TiTcB4 (Immm)
functional: r2SCAN
E_f: -0.63 eV per atom

rock salt TaC (Fm-3m), +1.6% biaxial strain in the (001) plane
functional: PBEsol
basal-plane ρλ: 7.058 10⁻¹⁶ Ω m²
product of resistivity and electron mean free path along the c direction: 6.982 10⁻¹⁶ Ω m²
strain-induced change in total energy: 14.04 meV atom⁻¹
mean in-plane stress (negative in compression): 12.45 GPa

KLiSe (P4/nmm)
functional: PBE
bulk modulus K: 24 GPa

thiogallate-type CdAl2S4
functional: r2SCAN
electronic dielectric constant: 4.65
min ω_opt(Γ): 91 cm^-1
highest Γ-point phonon frequency including LO–TO splitting: 501 cm^-1
mean polar phonon frequency: 157 cm^-1

TaO2Cl2 (P2/c)
functional: r2SCAN+rVV10
volume: 18.5 Å3/atom

TiTaS2 (P-6m2)
functional: r2SCAN
room-temperature resistivity: 18.0 μΩ-cm

LaIr2Sn2 (P4/nmm)
functional: r2SCAN
density: 11.53 g/cc
energy above the convex hull of competing phases: -23 meV atom⁻¹
E_coh: 5.62 eV per atom
N(EF): 0.53 per eV per atom

LiBO2 (Pna21)
functional: r2SCAN+rVV10
computed band gap Eg: 8.82 eV
measured: LiBO2 (P21/c): optical gap = 7.56 eV (vacuum-UV transmission cutoff)

hcp Cd (P63/mmc), +0.8% uniaxial strain along [0001]
functional: PET-OMat-S (machine-learned potential)
strain-induced change in total energy: 0.103 meV atom⁻¹
uniaxial stress σ (positive in tension): 0.166 GPa

LiLa2AuO6 (P21/c)
functional: r2SCAN
volume: 12.5 Å3/atom

GaYN2 (P-4m2)
functional: PBEsol
electron effective mass: 0.22 m_e

solid solution of 40 mol% AlSb in GaSb, Zn-doped at a level of 10^19.33 cm⁻³, grown under hydrogen (10^−3 bar, 700 °C, anion share 0.6) and thermally annealed at 350 °C
functional: VASP (PBEsol with hybrid band edges)
remark: in holes, at the solubility limit
common logarithm of the doping limit per cubic centimetre: 20.13

KCrI3 (Pnma)
functional: r2SCAN
computed band gap Eg: 0.12 eV

K2CuFeF6 (Fm-3m)
functional: HSE06
computed band gap Eg: 1.34 eV

Tl3TaSe4 (I-43m)
functional: HSE06 with spin-orbit coupling
HSE06 band gap including spin-orbit coupling: 2.35 eV
HSE06 spin splitting at the valence band maximum: 32 meV
αR (VBM, HSE06): 0.57 eV Å
single-axis spin fraction at the valence band edge in HSE06: 100 %
overall weight of one spin axis in the VB-edge spin texture with the HSE06 hybrid functional: 33 %
HSE06 spin splitting at the conduction band minimum: 0.000 meV

ordered Ga2Se1.5Te1.5, 2D sheet
functional: PBE
computed band gap Eg: 0.52 eV

hexagonal perovskite RbCoCl3 (P63/mmc)
functional: r2SCAN+U
density: 3.24 g/cc
energy above the convex hull of competing phases: -2 meV atom⁻¹

ordered Ta0.5Nb0.5C (P-3m1)
functional: MACE-MPA-0 (machine-learned potential)
C44: 145.1 GPa
Poisson's ratio (Voigt–Reuss–Hill average): 0.302
longitudinal wave speed cL in a polycrystal: 7.065 km s⁻¹
polycrystalline transverse sound velocity: 3.760 km s⁻¹
Debye characteristic temperature from elastic data: 549.7 K

Al21Ga9In6N36:C
functional: VASP (PBE+U)
trap level above the valence band edge: 1.199 eV
log₁₀ Cp: -11.1 cm³/s
temperature position of the DLTS peak: 686 K
Cn,rad: 0.223 10⁻¹³ cm³/s

fluorite-type SrCl2 (Fm-3m)
functional: optB88-vdW
volume: 28.5 Å3/atom
measured: volume = 28.30 Å³/atom (diffraction)

alpha-ZrNCl (Pmmn)
functional: r2SCAN+D4
wavenumber of the softest optical phonon: 82 cm^-1
highest Γ-point phonon frequency including LO–TO splitting: 722 cm^-1
summed width of the hyperbolic frequency windows: 370 cm^-1

ReSTe (F-43m), (0 0 1) facet, 15.0 Å film
functional: LDA
remark: doubtful: it includes the strain energy of another functional's geometry
surface formation energy: 0.83 J m-2

MnPdF4 (Cmmm)
functional: HSE06
maximum local moment m_max: 4.24 μB
saturation magnetization: 0.42 T

tetragonal PbTiO3 (P4mm), at 12 GPa
functional: PBEsol
volume: 11.5 Å3/atom
measured: PbTiO3 (P4mm) at ambient pressure: volume = 12.67 Å³/atom (158 K, diffraction)